DFT results

Task: estimate the PBEsol+DMFT result for ordered Ta0.5Nb0.5W2 (P-3m1, trigonal).
Answer: linear specific heat coefficient γ 3.450 mJ/(mol K²)

Q: What does r2SCAN meta-GGA give for Ca2Cu3Zn2 (C2/m, monoclinic)?
A: The formation energy relative to the convex hull is 47 meV/atom, the cohesive energy (E_coh) is 2.84 eV per atom, the DOS(EF) is 0.43 per eV per atom, the Sommerfeld constant without mass enhancement is 7.00 mJ/(mol K²) and the crystallographic density Dx is 5.10 g/cc.

Q: What does r2SCAN meta-GGA give for Mg2Ni7 (C2/m, monoclinic)?
A: The formation energy relative to the convex hull is 53 meV/atom, the cohesive energy (E_coh) is 4.06 eV per atom, the DOS(EF) is 0.78 per eV per atom, the Sommerfeld constant without mass enhancement is 16.65 mJ/(mol K²) and the crystallographic density Dx is 6.97 g/cc.

Q: What does r2SCAN meta-GGA give for ZrTi2Fe3 (P4/mmm)?
A: The formation energy relative to the convex hull is 83 meV/atom, the cohesive energy (E_coh) is 4.96 eV per atom, the DOS(EF) is 0.78 per eV per atom, the Sommerfeld constant without mass enhancement is 10.98 mJ/(mol K²) and the crystallographic density Dx is 6.70 g/cc.

Q: What does r2SCAN meta-GGA give for Cs2ZrO3 (Cmcm, orthorhombic)?
A: The CV,m at 50 K is 52.2 J/(mol K), the CV,m at 100 K is 82.2 J/(mol K), the CV,m at 200 K is 112.8 J/(mol K), the CV,m at 298 K is 128.4 J/(mol K), the CV,m at 600 K is 143.4 J/(mol K) and the CV,m at 1000 K is 147.0 J/(mol K).

Q: What does r²SCAN+rVV10 give for amorphous Sb35Ge17Se48 (remark: a learned potential made the glass)?
A: The vibrational entropy at 300 K is 5.24 k_B per atom and the zero point energy EZP is 23.3 meV/atom.

Task: estimate the r2SCAN meta-GGA result for YPd4Au2 (I4/mmm, tetragonal).
Answer: formation energy relative to the convex hull 72 meV/atom, cohesive energy (E_coh) 4.41 eV per atom, DOS(EF) 0.33 per eV per atom, Sommerfeld constant without mass enhancement 5.46 mJ/(mol K²), crystallographic density Dx 12.21 g/cc and formation energy E_f calculated with spin–orbit coupling (SOC) -0.510 eV per atom

Task: estimate the r2SCAN meta-GGA result for CsCl-type LaHg.
Answer: formation energy relative to the convex hull 0.0 meV/atom, cohesive energy (E_coh) 2.78 eV per atom, DOS(EF) 1.06 per eV per atom, Sommerfeld constant without mass enhancement 4.98 mJ/(mol K²), crystallographic density Dx 9.53 g/cc and formation energy E_f calculated with spin–orbit coupling (SOC) -0.642 eV per atom

Task: estimate the r2SCAN meta-GGA result for Co2NiSi2 (Pmma, orthorhombic).
Answer: formation energy relative to the convex hull 89 meV/atom, cohesive energy (E_coh) 5.05 eV per atom, DOS(EF) 0.43 per eV per atom, Sommerfeld constant without mass enhancement 5.00 mJ/(mol K²) and crystallographic density Dx 6.84 g/cc

Task: estimate the r2SCAN meta-GGA result for LaMnIrSi2 (I-4m2, tetragonal).
Answer: formation energy relative to the convex hull 0.0 meV/atom, cohesive energy (E_coh) 5.62 eV per atom, DOS(EF) 0.35 per eV per atom, Sommerfeld constant without mass enhancement 4.10 mJ/(mol K²), crystallographic density Dx 8.30 g/cc and formation energy E_f calculated with spin–orbit coupling (SOC) -0.894 eV per atom

Q: What does r2SCAN meta-GGA give for La6Mg5In (Cmmm, orthorhombic)?
A: The formation energy relative to the convex hull is 10 meV/atom, the cohesive energy (E_coh) is 3.10 eV per atom, the DOS(EF) is 1.15 per eV per atom, the Sommerfeld constant without mass enhancement is 32.5 mJ/(mol K²) and the crystallographic density Dx is 4.72 g/cc.

Q: What does r2SCAN meta-GGA give for YNi12B6 (Cmc2_1, orthorhombic)?
A: The formation energy relative to the convex hull is 0.0 meV/atom, the cohesive energy (E_coh) is 5.51 eV per atom, the DOS(EF) is 0.45 per eV per atom, the Sommerfeld constant without mass enhancement is 19.9 mJ/(mol K²) and the crystallographic density Dx is 7.56 g/cc.

Q: What does PBEsol+DMFT at 600 K with J = 0.2 eV and a fixed double counting, paramagnetic give for CrTi3S6 (R-3, rhombohedral) (j: 0.2, double counting: fixed, bands: pbesol, kelvin: 600)?
A: The gap in the paramagnetic DMFT spectral function is 0.0 eV, the m*/m_band (DMFT) is 2.45, the linear specific-heat coefficient γ (DMFT, per f.u.) is 77.6 mJ/(mol K²), the maximum persistent local moment μ_loc (one Cartesian component, paramagnetic DMFT) is 1.48 μB and the largest DMFT instantaneous local moment m_inst along the spin quantisation axis is 2.05 μB.
Measurements on Cr0.3333TiS2 (alloy) find a Sommerfeld coefficient of 70 mJ/(mol K²).

Task: estimate the r2SCAN meta-GGA result for W3V (P4/mmm).
Answer: frequency of the lowest Γ-point optical mode (negative values denote imaginary frequencies) 154.9 cm-1, αV/3 (300 K) 4.664 10⁻⁶/K, Grüneisen parameter at 300 K 1.601, Cp at 300 K 94.48 J/(mol K) and 298.15 K entropy 119.76 J/(mol K)

Q: What does r2SCAN meta-GGA give for Y3Mn2Fe7 (R-3m, rhombohedral)?
A: The formation energy relative to the convex hull is 82 meV/atom, the cohesive energy (E_coh) is 4.24 eV per atom, the DOS(EF) is 0.40 per eV per atom, the Sommerfeld constant without mass enhancement is 11.4 mJ/(mol K²) and the crystallographic density Dx is 6.49 g/cc.

Task: estimate the r2SCAN meta-GGA result for MoMn8Ru3 (P3m1).
Answer: formation energy relative to the convex hull 217 meV/atom, cohesive energy (E_coh) 4.11 eV per atom, DOS(EF) 0.81 per eV per atom, Sommerfeld constant without mass enhancement 22.9 mJ/(mol K²) and crystallographic density Dx 9.00 g/cc

Q: What does PBEsol+DMFT give for the (100) surface of CaFeNiSi2 (I-4m2, tetragonal) (7.7 Å film)?
A: The linear specific heat coefficient γ is 40.325 mJ/(mol K²).

Q: What does a learned potential, harmonic, on a structure that the potential relaxed and DFT didn't give for Cr2TiO5 (C2/c, monoclinic)?
A: The first phononic band gap edge ratio from a machine-learned interatomic potential (upper/lower, 1 when there is no gap) is 1, the zero-point vibrational energy (ZPVE) from a machine-learning interatomic potential is 77.4 meV/atom and the vibrational entropy at 298 K by a learned potential is 114.4 J/(mol K).

Task: estimate the r²SCAN+rVV10 result for Sn2P2Se6 (P2_1/c, monoclinic).
Answer: CV,m at 50 K 109 J/(mol K), CV,m at 100 K 169 J/(mol K), CV,m at 200 K 214 J/(mol K), CV,m at 298 K 230 J/(mol K), CV,m at 600 K 244 J/(mol K) and CV,m at 1000 K 247 J/(mol K)

Q: What does PET-OMat, harmonic, at constant volume, on a structure that the potential relaxed and DFT didn't give for HfV2O5 (Cmcm, orthorhombic)?
A: The lattice specific heat Cv at 298 K (harmonic phonons, ML potential) is 153.6 J/(mol K).

Q: What does DFT (PBEsol) give for GaAlSe3 (R3c)?
A: The frequency of the lowest Γ-point optical mode (negative values denote imaginary frequencies) is 79.86 cm-1, the αV/3 (300 K) is 11.36 10⁻⁶/K, the Grüneisen parameter at 300 K is 1.412, the Cp at 300 K is 118.90 J/(mol K) and the 298.15 K entropy is 168.95 J/(mol K).

Q: What does r²SCAN+rVV10 give for Ga5P3Te3 (Pmm2)?
A: The formation energy relative to the convex hull is 39 meV/atom, the cohesive energy (E_coh) is 3.44 eV per atom, the DOS(EF) is 0.03 per eV per atom, the Sommerfeld constant without mass enhancement is 0.7 mJ/(mol K²), the crystallographic density Dx is 5.08 g/cc and the formation energy E_f calculated with spin–orbit coupling (SOC) is -0.412 eV per atom.

Task: estimate the PBEsol+DMFT result for RuNiCu5Al (Pmm2, orthorhombic) (at 8 GPa).
Answer: linear specific heat coefficient γ 19.720 mJ/(mol K²)

Task: estimate the r2SCAN meta-GGA result for Ni3IrB2 (C2/m, monoclinic).
Answer: formation energy relative to the convex hull 48 meV/atom, cohesive energy (E_coh) 5.80 eV per atom, DOS(EF) 0.40 per eV per atom, Sommerfeld constant without mass enhancement 5.64 mJ/(mol K²), crystallographic density Dx 10.7 g/cc and formation energy E_f calculated with spin–orbit coupling (SOC) -0.212 eV per atom

Q: What does r²SCAN+U give for spiroffite-type Co2Te3O8?
A: The vibrational entropy S_vib at T = 50 K is 26 J/(mol K), the vibrational entropy S_vib at T = 100 K is 82 J/(mol K), the vibrational entropy S_vib at T = 200 K is 195 J/(mol K), the vibrational entropy S_vib at T = 298 K is 287 J/(mol K), the vibrational entropy S_vib at T = 600 K is 484 J/(mol K) and the vibrational entropy S_vib at T = 1000 K is 642 J/(mol K).
Measurements on it find a standard entropy of 319.2 J/(mol K) (powder, 298.15 K, relaxation calorimetry).

Q: What does r2SCAN meta-GGA give for tetragonal ZrO2?
A: The frequency of the lowest Γ-point optical mode (negative values denote imaginary frequencies) is 103.3 cm-1, the αV/3 (300 K) is 10.14 10⁻⁶/K, the basal-plane linear expansion coefficient α⊥ at 300 K is 8.626 10⁻⁶/K, the linear thermal expansivity along c at 300 K is 13.18 10⁻⁶/K, the Grüneisen parameter at 300 K is 2.019 and the Cp at 300 K is 57.60 J/(mol K).
Experimentally, it has a linear thermal expansion coefficient of 10.5 10⁻⁶/K (tetragonal, ceramic, 303 to 873 K, Y2O3-stabilised (Y-TZP)), a linear thermal expansion coefficient of 10 10⁻⁶/K (tetragonal, ceramic, yttria-stabilised (Y-TZP)), a linear thermal expansion coefficient of 11.4 10⁻⁶/K (tetragonal, along c, yttria-stabilised) and a heat capacity of 51.6 J/(mol K) (tetragonal, ceramic, 298 K).

Task: estimate the r2SCAN meta-GGA result for orthorhombic Gd2Mo3O12.
Answer: CV,m at 50 K 78 J/(mol K), CV,m at 100 K 170 J/(mol K), CV,m at 200 K 269 J/(mol K), CV,m at 298 K 320 J/(mol K), CV,m at 600 K 386 J/(mol K) and CV,m at 1000 K 408 J/(mol K)

Task: estimate the PBEsol+DMFT result for VAu4 (I4/mmm, tetragonal) (+1.5% biaxial strain in the (001) plane).
Answer: linear specific heat coefficient γ 26.355 mJ/(mol K²)

Q: What does PBEsol+DMFT give for the (110) surface of IrCoCuAl (F-43m, cubic) (6.2 Å film)?
A: The linear specific heat coefficient γ is 27.240 mJ/(mol K²).

Task: estimate the r2SCAN meta-GGA result for LaY3Pd2 (Pmc2_1, orthorhombic).
Answer: formation energy relative to the convex hull 24 meV/atom, cohesive energy (E_coh) 4.68 eV per atom, DOS(EF) 0.95 per eV per atom, Sommerfeld constant without mass enhancement 13.38 mJ/(mol K²) and crystallographic density Dx 6.47 g/cc

Task: estimate the r2SCAN meta-GGA result for Mg2Ag4Ga5 (Immm, orthorhombic).
Answer: formation energy relative to the convex hull 53 meV/atom, cohesive energy (E_coh) 2.69 eV per atom, DOS(EF) 0.33 per eV per atom, Sommerfeld constant without mass enhancement 8.5 mJ/(mol K²) and crystallographic density Dx 6.92 g/cc

Q: What does PET-OMAD-S (machine-learned potential) give for MgHfAg2 (Fm-3m, cubic)?
A: The frequency of the lowest Γ-point optical mode (negative values denote imaginary frequencies) is 97.14 cm-1, the αV/3 (300 K) is 13.78 10⁻⁶/K, the Grüneisen parameter at 300 K is 1.889, the Cp at 300 K is 98.00 J/(mol K) and the 298.15 K entropy is 160.96 J/(mol K).